Calculated properties

Compound & Space group & System & Functional & Calculated E$_{g}$ (direct) [eV] & measured \\
\hline
cubic BaF2 & Fm-3m & at 8 GPa & DFT (r2SCAN) & 7.945 & BaF2 (Fm-3m) at ambient pressure: smallest direct gap 11.0 eV (far-UV reflectance) \\